DFT results

At the r²SCAN+rVV10 level, SrAuCrTe3 (space group P21/m) shows a net spin moment of 0.00 Bohr magnetons per atom.

According to r²SCAN with HSE06 band edges, F at the O position (F_O) in calcium metagermanate (space group P-1) (2i site at (0.36, 0.88, 0.62)) has a free-to-bound emission linewidth at 300 K (hole capture in charge state -1) of 0.77 eV.

At the r2SCAN level, InAuSn (space group F-43m) shows a theoretical electronic band gap of 0.00 eV.

Measurements on Lu2O3 (Ia-3) find a band gap of 5.5 eV (optical edge). At the HSE06 level, Lu2O3 (space group Ia-3) shows a theoretical electronic band gap of 5.32 eV.

At the r2SCAN level, In4GaN4As (space group I-4m2) shows a theoretical electronic band gap of 0.00 eV.

At the r2SCAN level, W2O3(PO4)2 (space group P2_1/m) shows a pressure coefficient of the band gap dE_g/dP of 13.7 meV/GPa, a theoretical bandgap volume deformation potential α_V of -0.70 eV, a theoretical slope of the minimum direct gap vs. ln(V/V_0) of -0.81 eV and a bulk modulus B of 51.3 GPa.

At the r2SCAN level, Na5AuO4 (space group C2/m) (temp. 600 K) shows a phonon frequency at 50% of cumulative κ_lat (grain size 100 nm) of 67 cm^-1 and a phonon frequency at 90% of cumulative κ_lat (grain size 100 nm) of 220 cm^-1.

At the r2SCAN level, LiSr2Co2N3 (space group C2/c) (remark: With all its spins parallel, the crystal lies 114 meV per spin above this order in r2SCAN, which is far less than in the model. So its spins don't follow the model, and none of these values can be relied on) shows an average spin moment per Co atom including induced moments of 1.7 Bohr magnetons.

According to r2SCAN, Pd8AgAl2 (space group Immm) has an imaginary part of the interband dielectric function at 3 eV of 10 and an imaginary part of the interband dielectric function at 5 eV of 4.5.

According to r2SCAN, epsilon-VO(PO4) (space group Cc) (at 600 K) has a median group velocity v_g of the heat carriers in the most thermally resistive direction of 1.8 km s⁻¹ and a median lifetime of phonons carrying heat along the worst-conducting direction of 1.8 ps.

At the r²SCAN+rVV10 shifted to the HSE06 gap level, C32H22Cd2N6O14 (space group P-1) shows a direct absorption onset at α = 1 μm⁻¹ of 3.97 eV, a theoretical E_onset − E_g of 0.59 eV, a direct absorption onset at α = 10 μm⁻¹ of 4.56 eV, a direct absorption coefficient at 589 nm of 0.00 per μm and an ideal solar conversion efficiency of a 0.5 micron thick PV cell without phonon-assisted absorption of 0.6 %.

According to r2SCAN, Y2ZrO5(1 1 -2) (space group C2/c) has a surface formation energy of 0.65 J m⁻².